Crystal	Space group	Functional	Remark	Formation energy per atom [eV/atom]	measured
RaGdCuO<sub>2</sub>(BO<sub>3</sub>)	P4bm	DFT (r2SCAN)	-	-2.67	-
Ca<sub>2</sub>ZnSn	Fm-3m	DFT-PBEsol	-	-0.52	-
CsLiCd3O4	Cm	DFT (r2SCAN)	-	-1.36	-
Ir<sub>6</sub>Pb<sub>5</sub>Ge	R32	DFT (r2SCAN)	-	0.12	-
Ca3Mg2In9	Immm	DFT (r2SCAN)	-	-0.39	-
Li2Ta3N5	C2/m	DFT (r2SCAN)	-	-1.30	-
SnPt<sub>2</sub>S<sub>2</sub>Se<sub>4</sub>	P3m1	SOGGA11	doubtful: it includes the strain energy of another functional's geometry	-0.21	-
Y<sub>2</sub>Cu<sub>7</sub>Al<sub>3</sub>	P2/m	DFT (r2SCAN)	-	-0.39	-
Mg2ZrCu	I4/mmm	DFT (r2SCAN)	-	-0.08	-
Hf<sub>3</sub>VCo<sub>4</sub>	P4/mmm	DFT-PBEsol	-	-0.28	-
orthorhombic palladium disulfide	Pbca	optB88-vdW	-	-0.32	formation enthalpy = -81 kJ/mol (298 K, thermochemical tables)
CsRb<sub>4</sub>SnP<sub>3</sub>	P2<sub>1</sub>/c	r2SCAN+rVV10	-	-0.48	-
La<sub>2</sub>Pd<sub>2</sub>In	Cmmm	DFT (r2SCAN)	-	-0.87	-
Nb<sub>3</sub>MoSi<sub>2</sub>	Fmm2	TM	doubtful: it includes the strain energy of another functional's geometry	-0.64	-
MgCuLa	P-62m	optB86b-vdW	-	0.04	-
Ti<sub>4</sub>V<sub>2</sub>N<sub>3</sub>S<sub>3</sub>	C2/c	DFT (r2SCAN)	-	-1.55	-
Mg<sub>3</sub>Sc<sub>4</sub>Cu	P4/mmm	DFT-PBEsol	-	-0.08	-
LaPt<sub>2</sub>Au<sub>4</sub>	I4/mmm	DFT (r2SCAN)	-	-0.51	-
KBa<sub>3</sub>La<sub>4</sub>V<sub>8</sub>O<sub>24</sub>	P4/mmm	DFT (r2SCAN)	-	-3.10	-
NaEuPd2Sn4	Amm2	DFT (r2SCAN)	-	-0.57	-
ordered CsNaCdTe<sub>1.5</sub>Se<sub>0.5</sub>	C2	optB88-vdW	-	-0.95	-
ordered Hf<sub>0.5</sub>Zr<sub>0.5</sub>Sb<sub>0.5</sub>As<sub>0.5</sub>	P-6m2	DFT (r2SCAN)	-	-1.03	-
Rb2NaInCl6	Fm-3m	r2SCAN+rVV10	-	-1.99	-
VSb<sub>3</sub>Rh<sub>12</sub>	Im-3m	DFT (r2SCAN)	-	-0.31	-